First-principles data

[PET-OMat-S+D3(BJ) (machine-learned potential)] zinc-blende gallium monoarsenide, pressurized to 4 GPa: average volume per atom = 22 Å^3/atom; vs lab value: GaAs (F-43m) at ambient pressure: volume 22.59 Å³/atom (diffraction)
[r²SCAN] InOBr [Pmmn]: average volume per atom = 22 Å^3/atom
[PET-OMAD-S (machine-learned potential)] HfAlCN [#156]: average volume per atom = 11 Å^3/atom
[r²SCAN] GeAsTe [#156]: average volume per atom = 23 Å^3/atom
[r²SCAN] NaYIn₂Br₆ [#14]: average volume per atom = 33 Å^3/atom
[r²SCAN+U+rVV10] CoVCl₆ [#148]: average volume per atom = 21 Å^3/atom
[r²SCAN+rVV10] LuI2Br [P-1]: average volume per atom = 38 Å^3/atom
[r²SCAN] HfPdAu2 [I4/mmm]: average volume per atom = 17 Å^3/atom
[r²SCAN] K₂CuBAs₂ [#63]: average volume per atom = 30 Å^3/atom
[r²SCAN+rVV10] NaCdSb [#186]: average volume per atom = 26 Å^3/atom
[GGA-PBEsol] Ba₂ZrHfO₆ [#123]: average volume per atom = 15 Å^3/atom
[r²SCAN] WIr₂ [#63]: average volume per atom = 15 Å^3/atom
[r²SCAN+rVV10] TlMgGaS₄ [#82]: average volume per atom = 24 Å^3/atom
[r²SCAN] β-PdCu: average volume per atom = 13 Å^3/atom; vs lab value: volume 13.34 Å³/atom (diffraction)
[HSE] BiGaO₃ [#161]: average volume per atom = 12 Å^3/atom
[r²SCAN+rVV10] K₂ZnSn₂Se₆ [#130]: average volume per atom = 30 Å^3/atom; vs lab value: volume 29.55 Å³/atom (293 K, diffraction)
[HSE06+D3] LaCd₂I₇ [#12]: average volume per atom = 36 Å^3/atom
[r²SCAN] TlCrCl3 [C2/c]: average volume per atom = 26 Å^3/atom
[r²SCAN+rVV10] KGdGeTe₄ [#4]: average volume per atom = 35 Å^3/atom
[GGA-PBE] alpha-germanium(II) telluride [#160], -3% strain applied along the [11̄00] axis: average volume per atom = 29 Å^3/atom; vs lab value: unstrained GeTe (Fm-3m): volume 26.81 Å³/atom (diffraction)
[r²SCAN+rVV10] K₂Ge₂TeO₈ [#12]: average volume per atom = 14 Å^3/atom
[AM05] ZnCdS2 [P-4m2]: average volume per atom = 22 Å^3/atom
[DFT-LDA] TaAl [#164]: average volume per atom = 17 Å^3/atom
[r²SCAN] LiMnVS₃ [#161]: average volume per atom = 16 Å^3/atom
[PBE+D3(BJ)] InAl₂As₃ [#156]: average volume per atom = 25 Å^3/atom
[r²SCAN+rVV10] SrGaSbSe4 [Ama2]: average volume per atom = 28 Å^3/atom
[GFN1-xTB (tight binding)] InAl₂PAs₂ [#119], (001) in-plane biaxial strain of +0.75%: average volume per atom = 23 Å^3/atom
[r²SCAN] CsCu₄S₃ [#123]: average volume per atom = 19 Å^3/atom
[r²SCAN+rVV10] CsHgBrCl₂ [#154]: average volume per atom = 33 Å^3/atom
[r²SCAN+rVV10] Li2ZnCl4 [Pmn21]: average volume per atom = 22 Å^3/atom; vs lab value: Li2ZnCl4 (Fd-3m): volume 19.77 Å³/atom (diffraction)
[r²SCAN+rVV10] TlAgHgTe₂ [#62], NSP calculation: average volume per atom = 31 Å^3/atom
[r²SCAN] ZrWRe₂ [#225]: average volume per atom = 16 Å^3/atom